First-principles data

hybrid DFT (HSE06) predicts that IrHCl₄ (C2/c, No. 15) has a computed minimum direct band gap of 3.57 eV, a computed band gap including spin-orbit coupling of 3.45 eV and a computed min. direct gap (incl. SOC) of 3.49 eV.
hybrid DFT (HSE06) predicts that Na₈OI₃Br₃ (R3̄m, No. 166) has a computed minimum direct band gap of 3.92 eV, a computed band gap including spin-orbit coupling of 3.86 eV and a computed min. direct gap (incl. SOC) of 3.86 eV.
G₀W₀@r²SCAN, plus r²SCAN's shift by spin-orbit coupling predicts that Na2Ta4O11 (R-3c) (on the r2SCAN structure) has a computed minimum direct band gap of 5.43 eV. When it is measured, the smallest direct gap is 4.5 eV (powder, UV-vis diffuse reflectance).
hybrid DFT (HSE06) gives BeSiO3 (R-3) a computed minimum direct band gap of 8.31 eV.
r²SCAN+rVV10 gives AgGaCl₄ (I4̄, No. 82) a computed minimum direct band gap of 3.71 eV.
hybrid DFT (HSE06) predicts that C10H12N6O (C2/c) has a computed minimum direct band gap of 2.58 eV and a computed band gap including spin-orbit coupling of 2.58 eV.
GLLB-SC gives wulfenite (PbMoO₄) (structure from r2SCAN relaxation) a computed minimum direct band gap of 4.25 eV.
hybrid DFT (HSE06) predicts that BaInTaO5 (C2/c) has a computed minimum direct band gap of 4.28 eV, a computed band gap including spin-orbit coupling of 4.28 eV and a computed min. direct gap (incl. SOC) of 4.28 eV.
hybrid DFT (HSE06) predicts that Tl₂Mn₃F₈ (C2/m, No. 12) has a computed minimum direct band gap of 4.38 eV and a computed band gap including spin-orbit coupling of 4.13 eV.
hybrid DFT (HSE06) gives Pb2Al2Si2O9 (Pbcn) a computed minimum direct band gap of 3.87 eV, a computed band gap including spin-orbit coupling of 3.69 eV and a computed min. direct gap (incl. SOC) of 3.69 eV.
hybrid DFT (HSE06) predicts that Na₂Fe₂NpO₆ (Cm, No. 8) has a computed minimum direct band gap of 2.05 eV.
r²SCAN+rVV10 predicts that HgCdTe₂ (Cm, No. 8) has a computed minimum direct band gap of 0.32 eV and a computed band gap including spin-orbit coupling of 0.08 eV.
hybrid DFT (HSE06) gives BeSc₂TiO₆ (Pnma, No. 62) a computed minimum direct band gap of 5.20 eV.
hybrid DFT (HSE06) predicts that ScAlWO6 (P-31c) has a computed minimum direct band gap of 4.41 eV, a computed band gap including spin-orbit coupling of 4.30 eV and a computed min. direct gap (incl. SOC) of 4.32 eV.
hybrid DFT (HSE06) predicts that K₂FeVS₄ (Fddd, No. 70) has a computed minimum direct band gap of 2.12 eV.
hybrid DFT (HSE06) gives ZnAu2F8 (P4/mcc) a computed minimum direct band gap of 3.74 eV, a computed band gap including spin-orbit coupling of 3.69 eV and a computed min. direct gap (incl. SOC) of 3.69 eV.